Simulation summary

Calculations on diaspore (AlO2H) with r²SCANh yield an incompressibility of 158 GPa. As measured, AlO2H (Pnma) has a bulk modulus of 145.3 GPa (ultrasonics by Haussühl).

With r²SCAN, we obtain for monoclinic ordered Al0.25In0.5Ga0.25P0.75Sb0.25 (Pm) (+1.6% equibiaxial strain in (001)) an E_strained − E_unstrained of 5.863 meV per atom and a mean biaxial stress (tension positive) of 2.285 GPa.

With r²SCAN, we obtain for tetragonal Cr5Ir intermetallic (P4/mmm) an ε″ (interband, 3 eV) of 25 and an ε″ (interband, 5 eV) of 13.

With r²SCAN+rVV10, we obtain for trigonal ordered VS0.5Se0.5Te (P3m1) an average volume per atom of 22.7 Å³/atom.

Calculations on arsenic at the tellurium position (AsTe) in trigonal SbTeBr (P3m1) (substitution level 1/9) with rVV10 (remark: doubtful) yield a substitution energy of 0.86 eV.

With r²SCAN, we obtain for hexagonal niobium ruthenium arsenide NbRuAs (P-62m) an unscreened Drude ħω_p of 1.93 eV, a minimum Drude plasma frequency over polarization directions of 1.84 eV, a lowest plasmon energy of 22.40 eV, a solar absorptance of an opaque sample of 42 %, a light transmittance τv of a 10 nm layer of 16 % and a hyperbolic bandwidth of 0.00 eV.

Calculations on tetragonal BaMg4Zn9 intermetallic (I4/mcm) with r²SCAN yield a barium 5d density of states at the Fermi energy per eV per barium atom of 0.68 and a zinc 3d density of states at the Fermi energy per eV per zinc atom of 0.004.

With HSE06, we obtain for antisite yttrium on the strontium sublattice (YSr) in double perovskite YSr2SbO6 a (−1/+1) transition level above the valence band of 4.67 eV and a (−1/+1) transition level below the conduction band of 1.10 eV.

With r²SCAN, we obtain for rhombohedral potassium rhodium fluoride KRhF6 (R-3) a modulus of rigidity of 10.9 GPa, an elastic modulus of 27.7 GPa, a transverse contraction ratio of 0.27, a calculated density of 3.71 g/cc, a K of 20.3 GPa and a universal anisotropy index A^U of 0.45.

With HSE06, we obtain for LaOs2Si2 (I4/mmm) a near-Fermi-level density of states (DOS, window half-width ≈ 0.4 eV) of 0.363 states/eV per atom.

With r²SCAN, we obtain for orthorhombic Hf6MoIn5 intermetallic (Cmmm) a real part of the dielectric function at 633 nm of 4.0 and an imaginary part of the relative permittivity at 633 nm of 23.

With r²SCAN+U, we obtain for tetragonal calcium chromium tantalum oxide Ca2CrTaO6 (I4/m) a me* of 0.69 m₀.

With r²SCAN, we obtain for an orthorhombic scandium niobium germanide Sc2Nb3Ge4(100) slab (Pnma) (terminated by 2 Sc over Ge) an outward shift δz of outer Sc atoms with respect to mid-slab of -0.25 Å.

With r²SCAN+rVV10, we obtain for triclinic C24H28N2O6 (P-1) an E(VB) − E(VB−1) of 0.75 eV.

Calculations on cubic magnesium vanadium oxide Mg3VO4 (Pm-3m) (start: r²SCAN) with spin-polarised G0W0 from r²SCAN (with PBEsol+U's spin-orbit coupling added) yield a QP gap Eg (G0W0/r2SCAN, with spin-orbit interaction) of 2.96 eV, a CBM spin splitting (G0W0+SOC, r²SCAN starting point) of 0.00 eV and a spin-orbit-corrected offset of the lowest empty d level above EC in single-shot GW starting from r2SCAN of 1.85 eV.

With EAM (force field), we obtain for tetragonal Pd4Cu intermetallic (I4/mmm) a lowest zone-center optical phonon frequency (negative if imaginary) of 80.40 1/cm.

Calculations on rhombohedral strontium gallium oxide Sr3Ga2O6 (R-3c) with PBEsol yield a calculated bandgap energy of 2.39 eV.

Calculations on monoclinic francium vanadium telluride FrVTe2 (C2/c) with r²SCAN+rVV10 yield a hull distance of 47 meV per atom, a calculated density of 5.41 g/cc and a SOC-corrected formation energy of -0.790 eV atom⁻¹.

With r²SCAN with HSE06's shift, we obtain for Si–Te–Se glass (31 at.% Si, 5 at.% Te and 64 at.% Se) (remark: a learned potential made the glass) a refractive index at 1550 nm of 2.137.

With r²SCAN, we obtain for orthorhombic erbium vanadium boride ErVB4 (Pbam) a CIELAB lightness of 74, a CIELAB red-green coordinate a* of -1, a b* (CIELAB color) of 1 and a CIE 1976 a,b chroma of 1.

Calculations on Si0.371B0.629:H glass (30 at.% H, density 1.751 g/cm³) with r²SCAN with HSE06's shift (remark: a learned potential made the glass; this method failed a lab check: refractive index) yield a refractive index at 633 nm of 2.624.

Calculations on monoclinic ordered Hf0.5Ti0.5Ni (P21/m) with r²SCAN yield a reflectance at 450 nm of 51 %, a reflectance at 550 nm of 53 %, a reflectance at 633 nm of 55 % and a reflectance at 650 nm of 56 %.

Calculations on triclinic C8H14CdO12 (P-1) with r²SCAN+rVV10 yield an EFG Vzz (Cd) of 5.52 ×10²¹ V/m² and a Cd quadrupolar asymmetry parameter ηQ of 0.45.

Calculations on monoclinic rhodium bismuth arsenide RhBiAs (P21/c) with r²SCAN yield a reflectance at 450 nm of 56 %, a reflectance at 550 nm of 55 %, a reflectance at 633 nm of 53 % and a reflectance at 650 nm of 53 %.